compound, space group, case, functional, remark, result, experimental value
Os2B3, P63/mmc, -, r2SCAN, -, elastic shear modulus 219 GPa; tensile modulus 544 GPa; Poisson's ratio 0.25; D_calc 14.4 g/cc; bulk modulus 349 GPa; universal anisotropy 0.29, "density 14.48 g/cm³ (hexagonal, theoretical density), bulk modulus 397 GPa (powder, synchrotron XRD in a diamond anvil cell to 358 GPa)"
ordered V₃W₀.₅Mo₀.₅, P4/mmm, -, SevenNet-l3i5 (machine-learned potential), -, elastic stiffness constant C44 19.45 GPa; ν_VRH 0.439; isotropic aggregate VP 5.388 km s⁻¹; polycrystalline shear wave velocity 1.777 km s⁻¹; elastic Debye temperature θD 249.6 K, -
Y4CoIn3, P4/mmm, -, r2SCAN, -, computed electronic band gap 0.00 eV, -
BaSe3, P-421m, at 300 K, r2SCAN+rVV10, -, phonon thermal conductivity (κph) 1.3 W/(m K); kL (no isotope scattering) 1.3 W/(m K); polycrystalline lattice thermal conductivity (100 nm grain size) 1.0 W/(m K); lattice component of thermal diffusivity 0.93 mm²/s; isochoric volumetric heat capacity 1.42 MJ/(m³ K); heat-capacity-weighted anharmonic linewidth (% of frequency) 2.8, "thermal conductivity 1.07 W/(m K) (polycrystal, 295 K, total thermal conductivity of a semiconductor)"
RbNpPo₂, R3̄m, -, r2SCAN+rVV10, -, computed electronic band gap 1.13 eV, -
Pd₅Sn, Pmmn, -, r2SCAN, -, elastic Debye temperature θD 275.4 K, -
monolayer BiOCl on HfSiS, -, -, r2SCAN+rVV10, -, unrelaxed work of adhesion 0.232 J m⁻²; interface distance d 3.231 Å; work function Φ of the contact 4.743 eV; sheet-induced vacuum level shift -0.008 eV, -
Sr₇Ru₁₂O₃₆(O₂)₂, P1̄, -, r2SCAN, -, computed electronic band gap 0.72 eV, -
TlCuTiSe₃, P2₁/m, -, r2SCAN, -, formation energy from the elements -0.87 eV/atom, -
NiPd₂O₅, P3̄, -, r2SCAN+U+rVV10, the magnetic order is undecided, net magnetic moment μ 0.08 μ_B/atom, -
HfTe₂ (0001) grown on Cr₃C (010), -, -, r2SCAN+rVV10, -, work of separation 1.95 J m⁻²; shortest interfacial contact distance 2.55 Å; contact potential difference 0.0814 eV, -
Ba₃Ca₂Au₄, C2/m, -, r2SCAN, -, Ba 5p PDOS per atom integrated over occupied states 6.0; DOS-weighted average of E − EF over occupied Ba 5p states -14.35 eV; Au 5d PDOS per atom integrated over occupied states 9.8; DOS-weighted average of E − EF over occupied Au 5d states -4.71 eV, -
NbIO₄F₂, P1, -, rVV10, doubtful, me* 1.05 mₑ, -
BiCdSe₂I, C2/m, -, r2SCAN+rVV10, -, elastic modulus c11 53.5 GPa; elastic modulus c12 27.3 GPa; elastic modulus c13 24.6 GPa; elastic modulus c22 75.7 GPa; elastic modulus c23 27.1 GPa; elastic modulus c33 51.9 GPa, -
Ti₁₀Si₃As₃, P6̄2m, -, r2SCAN, -, Vzz(Si) 3.00 ×10²¹ V/m²; (Vxx − Vyy)/Vzz at the Si site 0.77; Vzz(As) 7.79 ×10²¹ V/m²; (Vxx − Vyy)/Vzz at the As site 0.80; magnitude of e²qQ/h at the As site 58.6 MHz; position of the highest-frequency peak in the arsenic NQR spectrum 32.3 MHz, -
vacancy-ordered double perovskite rubidium hexachloropalladate, -, -, r2SCAN+rVV10, without LO-TO splitting, highest optical phonon frequency at Γ 341 cm⁻¹, -